DFT results

MgCu2 Laves phase by GGA-PBE → calculated VBM–CBM gap 0.00 eV [experiment: band gap = 0 eV (a metal, no gap)]
LaLuTaAsO8 (space group Cm) by r²SCAN → calculated VBM–CBM gap 3.10 eV
CsCl-type ScRu, -3.6% uniaxial strain along [001] by GGA-PBEsol → calculated VBM–CBM gap 0.00 eV
Ca3Lu2Hf3O12 (space group No. 1) by HSE06 → calculated VBM–CBM gap 6.09 eV